zabuyelite (Li2CO3) [C2/c] by r²SCAN → formation energy from the elements -2.0 eV per atom; vs experiment: formation enthalpy -1200 kJ/mol, or -2.1 eV/atom (thermochemical compilation)